PBE+D3(BJ) gives a freestanding sheet of vanadium hafnium sulfide VHfS$_4$ (P2/m) (1-layer) a cleavage energy of 0.50 J/m2. PBEsol gives beta-cristobalite SiO$_2$ (I$\bar{4}$2d) (pressure: 8 GPa) an elastic constant C33 of 134.8 GPa, an elastic constant C44 of 41.90 GPa, a Poisson's ratio (Hill average) of 0.242, a longitudinal speed of sound in a polycrystal of 5.729 km/s, a transverse speed of sound in a polycrystal of 3.343 km/s and an elastic Debye temperature of 486.8 K. Measurements on SiO2 (amorphous) at ambient pressure find a Poisson's ratio of 0.17. Measurements on SiO2 (amorphous, vitreous silica) at ambient pressure find a longitudinal speed of sound of 5850 m/s, or 5.85 km/s (ultrasonics) and a transverse speed of sound of 3750 m/s (ultrasonics). Measurements on SiO2 (quartz) at ambient pressure find a Debye temperature of 567 K (298 K, from elastic constants, from room-temperature elastic data). r²SCAN+rVV10 predicts that Ba$_2$Se$_2$S (I4$_1$md) has a Fröhlich coupling α of the electrons of 2.11, a binding of the electrons' large polaron of 47.8 meV, a Fröhlich coupling α of the holes of 2.99, a binding of the holes' large polaron of 68.6 meV, a mean energy of the longitudinal polar phonons of 22 meV and a static permittivity behind the polarons of 12.5. r²SCAN+rVV10 gives Ti$_2$CCl$_2$ (P$\bar{3}$m1) a bulk modulus of 65 GPa. r²SCAN+rVV10 predicts that BiCdO2Cl (P4mm) has a net moment of 0.00 μB/atom. r2SCAN predicts that Ru2GaAl2 (I4/mmm) has an energy of formation of -0.62 eV/atom. r²SCAN+rVV10 gives Tl2WCl6 (I4/mmm) an energy of formation of -1.21 eV/atom. r²SCANh gives Sr2PdH4 (Pnma) a calculated least direct gap of 2.80 eV, a density of 4.70 g/cm³ and an energy above competing phases of -18 meV/atom. SCAN predicts that the scandium lithium germanide ScLiGe (P6$_3$mc) (remark: doubtful: it includes the strain energy of another functional's geometry) has an energy of formation of -0.70 eV/atom. r2SCAN gives the Li-Ga-Al compound Li$_2$Ga$_2$Al (R$\bar{3}$m) a width of the hyperbolic range of photon energy of 0.00 eV, a chroma C* of 5, a lightness L* of 88, a redness a* of -3, a yellowness b* of 4 and a least plasma energy over polarisations of 6.34 eV. PBEsol with the coupling to phonons predicts that the lithium tin phosphide LiSn$_2$P$_2$ (R$\bar{3}$m) has a Sommerfeld coefficient γ of 5.59 mJ/(mol K²). the Bethe-Salpeter equation (on r²SCAN's bands) gives HP3-SiS$_2$ a binding energy of the lowest singlet exciton by the Bethe-Salpeter equation of 0.224 eV. PBE gives 211 MAX phase Nb$_2$AlC a density of states within about 0.2 eV of the Fermi level of 0.407 states/eV per atom. HSE06 gives RbSbO$_2$ (C2/c) a volume of 21.8 Å³/atom. r²SCAN+rVV10 gives the vanadium chloride VCl$_4$ (P$\bar{4}$3m) a volume of 28.2 Å³/atom. r2SCAN gives Y$_2$MoO$_3$(SeO$_3$)$_3$ (P$\bar{1}$) a lattice thermal conductivity in its best direction at 300 K by the Boltzmann equation in r2SCAN of 4.95 W/(m K), a free path beyond which half of the heat is carried at 300 K by the Boltzmann equation in r2SCAN of 38.5 nm, a mean lattice thermal conductivity with one isotope of each element at 300 K by the Boltzmann equation in r2SCAN of 3.83 W/(m K) and a share of the heat-carrying phonons' scattering that is by four-phonon collisions at 300 K by the Boltzmann equation in r2SCAN of 5 %. r²SCAN+U predicts that the barium cobalt manganese oxide Ba$_2$CoMnO$_4$ (P$\bar{1}$) has a volume of 16.8 Å³/atom. PET-OMAD-S+D3(BJ) (machine-learned potential) gives the scandium aluminum nitride ScAlN$_2$ (R$\bar{3}$m) (-0.8% (0001) biaxial strain) an energy relative to the unstrained cell of 2.147 meV/atom and a mean in-plane stress, positive in tension of -4.606 GPa. r²SCAN+rVV10 predicts that the Zr-Be compound ZrBe$_2$ (P6/mmm) has a density of 4.45 g/cm³, an energy above competing phases of 25 meV/atom, a cohesive energy of 4.77 eV/atom and a states at Fermi level of 0.56 per eV per atom. Measurements on it find a density of 4.429 g/cm³ (X-ray density). PBEsol predicts that the beryllium telluride BeTe (F$\bar{4}$3m) has a shear modulus (Hill average) of 41.23 GPa, a Young's modulus (Hill average) of 100.9 GPa, an elastic constant C11 of 101.2 GPa, an elastic constant C12 of 40.55 GPa and an elastic constant C44 of 50.65 GPa. In the lab, BeTe (F-43m) shows a C11 of 89 GPa (film, Raman frequencies of folded acoustic phonons). HSE06 gives the indium titanium tantalum oxide InTiTaO$_6$ (Pc) an energy of formation of -2.65 eV/atom. r²SCAN, of the electrons alone, at long wavelengths predicts that Pb2SnF6 (P21/m) has a birefringence of 0.030 and a refractive index of 1.850. r2SCAN gives YCrO3 (Pnma) (remark: not the ground state) a net moment of 0.60 μB/atom. r²SCAN+U predicts that the calcium iron oxide Ca$_2$Fe$_2$O$_5$ (Pmc2$_1$) has an energy above competing phases of 23 meV/atom.